Simulation summary

Crystal, Symmetry, Case, Theory, Atomic volume [Å3/atom], observed
ZnTe, F-43m, at 0.5 GPa, DFT (LDA), 26.4, ZnTe (F-43m) at ambient pressure: volume 28.22 Å³/atom (diffraction)
ErZnAsO, "P4/nmm, no. 129", -, DFT (r2SCAN), 16.8, -